First-principles data

| Compound | Symmetry | System | Method | Remark | Result | experiment |
|---|---|---|---|---|---|---|
| Zr3Se4 | Cmmm | - | r2SCAN meta-GGA | - | cell volume per atom 22.4 Å³/atom | - |
| Ag2NaPS4 | I-42m | - | MACE-MPA-0+D3(BJ) (machine-learned potential) | doubtful: it relaxed to a cell whose proportions differ from the given one's by over 8% | cell volume per atom 21.5 Å³/atom | - |
| BaBiF6 | P1 | - | r2SCAN+rVV10 | - | density 6.58 g/cm^3; ΔE vs. competing phases 43 meV per atom; cohesive energy 4.32 eV per atom | - |
| Nb | Im-3m | +1.5% (001) biaxial strain | LAK | - | cell volume per atom 19.6 Å³/atom | unstrained Nb (Im-3m): volume = 18.56 Å³/atom (diffraction) |
| half-Heusler FeSbTa | - | - | TPSS | - | minimum optical phonon frequency ω_min at the Γ point (imaginary modes negative) 183.8 cm-1 | - |
| BrOSm | P4/nmm | - | optB86b-vdW | - | E_f -3.04 eV per atom | formation enthalpy = -941.3 kJ/mol (with estimated heat capacities, at 298 K, by Knudsen effusion) |
| Al2Ti | P-3m1 | - | DFT (PBEsol) | - | density of states within about 0.2 eV of the Fermi energy 0.935 states/eV per atom; Fermi velocity averaged over the Fermi surface 3.906 10⁵ m/s; intraband plasma frequency ω_p (isotropic average) 5.444 eV; unscreened plasma energy in the basal plane 5.804 eV; ħω_p,c 4.643 eV; direction-averaged ρλ 7.727 10⁻¹⁶ Ω m² | - |
| Hf2N8ScTi5 | I4/mmm | wavelength: 633, thickness: 10 | DFT (PBEsol) | - | reflectance contrast between polarisations at 633 nm 7 points | - |
| HfPtPb | Cmcm | - | r2SCAN+rVV10 | - | cell volume per atom 23.6 Å³/atom | - |
| zinc-blende AlP | F-43m | [001] axis strained by +2%, remaining dimensions unchanged | DFT (PBE) | - | average electron effective mass 0.34 m0 | - |
| ferroelectric LiNbO3 | R3c | (11-20) surface, 7.8 Å film | DFT-LDA | - | surface electron affinity (EA) 4.42 eV | LiNbO3 (R3c): surface electron affinity = 1.5 eV |
| AgBiLi2 | F-43m | - | DFT (PBE) | - | magnetic moment 0.00 Bohr magnetons per atom | - |
| C3Hf2Ti | P-3m1 | - | SevenNet-0 (machine-learned potential) | - | minimum optical phonon frequency ω_min at the Γ point (imaginary modes negative) 104.3 cm-1 | - |
| ScFe6Ge4As2 | P6/mmm | - | DFT (PBE) | - | largest site-resolved magnetic moment 2.13 Bohr magnetons; magnetisation μ_0M 0.00 T; abs((N_↑ − N_↓)/(N_↑ + N_↓)) at E_F 0.0 %; energy change from FM to the most stable non-FM ordering -35 meV per magnetic atom | - |
| CTeTh | C2/m | - | vdW-DF3-opt2 | - | magnetic moment 0.00 Bohr magnetons per atom | - |
| CaEuTi2O6 | Cmmm | - | r2SCAN meta-GGA | - | density 5.53 g/cm^3; ΔE vs. competing phases 21 meV per atom; cohesive energy 6.50 eV per atom; density of states at the Fermi level 0.52 per eV per atom | - |
| Cu3PdTaTe4 | P-42m | - | r2SCAN meta-GGA | - | cell volume per atom 24.3 Å³/atom | - |
| Ba3ZnNb2O9 | P-3m1 | - | r2SCAN meta-GGA | - | E_f -3.02 eV per atom | - |
| ordered Zr0.5Ti0.5Se2 | P2/m | two-dimensional (2D) nanosheet, 1 ML | DFT-LDA | - | cleaving energy 0.28 J/m^2 | - |
| Al6MoTi | P4/mmm | [001] axis strained by +2%, remaining dimensions unchanged | DFT (PBE) | - | total DOS at the Fermi energy 0.368 states/eV per atom; E_strained − E_unstrained 4.503 meV per atom; axial stress under uniaxial loading (tensile positive) 4.698 GPa | - |
| PtW3 | P63/mmc | - | r2SCAN meta-GGA | - | cell volume per atom 15.7 Å³/atom | - |
| B2BeC2 | Pmmn | - | r2SCAN+rVV10 | - | magnetic moment 0.00 Bohr magnetons per atom | - |
| hexagonal Li3P | P63/mmc | - | GW (G₀W₀@PBE) | - | calculated band-gap energy 1.53 eV | - |
| InAlP2 | P-4m2 | +1.6% biaxial strain in the (100) plane | PBE+D3(BJ) | - | cell volume per atom 23.5 Å³/atom | - |
| AlF4K | Cm | - | at 0 K, r2SCAN | - | max. clamped EO coefficient r_ij 1.38 pm/V; maximum clamped electro-optic figure of merit n³r 3.5 pm/V; maximum clamped EO figure of merit n³r/ε_r (ε_r in the field direction) 0.56 pm/V | - |
| AsCuKNa | Pmma | - | r2SCAN meta-GGA | - | density 3.41 g/cm^3; ΔE vs. competing phases 38 meV per atom; cohesive energy 2.59 eV per atom | - |
| YAl2Si2 | P-3m1 | - | PBEsol, quasi-harmonic to first order | - | average linear thermal expansion coefficient at 300 K (PBEsol) 10.1 10⁻⁶/K; DFT-PBEsol average linear TEC in the range 300–1000 K 11.1 10⁻⁶/K; average Grüneisen parameter at 300 K (PBEsol) 1.31; isochoric thermal pressure coefficient at 300 K calculated with the PBEsol functional 2.45 MPa/K | - |
| CsPb2ScO6 | C2/m | - | r2SCAN+rVV10 | - | density 5.70 g/cm^3; cohesive energy 4.64 eV per atom | - |
| S4SnZr | P2/m | two-dimensional (2D) nanosheet, 1 ML | PET-OMat-S+D3(BJ) (machine-learned potential) | - | cleaving energy 0.36 J/m^2 | - |
| TaPtSi | P4/nmm | - | DFT (PBE) | - | magnetic moment 0.00 Bohr magnetons per atom | - |
| RuIrInSn3 | R3m | - | isotropic Eliashberg theory in PBEsol | - | T_c (isotropic Migdal–Eliashberg) 4.3 K | - |
| Ca2LiPt3 | R-3m | - | rev-vdW-DF2 | - | density 10.27 g/cm^3; ΔE vs. competing phases -50 meV per atom; density of states at the Fermi level 0.48 per eV per atom | - |